{"formula": "Al2 Ge2 O7", "sg": "P-1", "xc": "r2SCAN, Reuss's bound at 300 K", "bulk modulus (Reuss bound) at 300 K calculated with r²SCAN [GPa]": 223.7}
{"formula": "La1 P2 Ru2", "sg": "I4/mmm", "xc": "r2SCAN, Reuss's bound at 300 K", "bulk modulus (Reuss bound) at 300 K calculated with r²SCAN [GPa]": 110.1, "experiment": "bulk modulus 105 GPa (ThCr2Si2-type tetragonal (uncollapsed), single crystal, high-pressure single-crystal x-ray diffraction)"}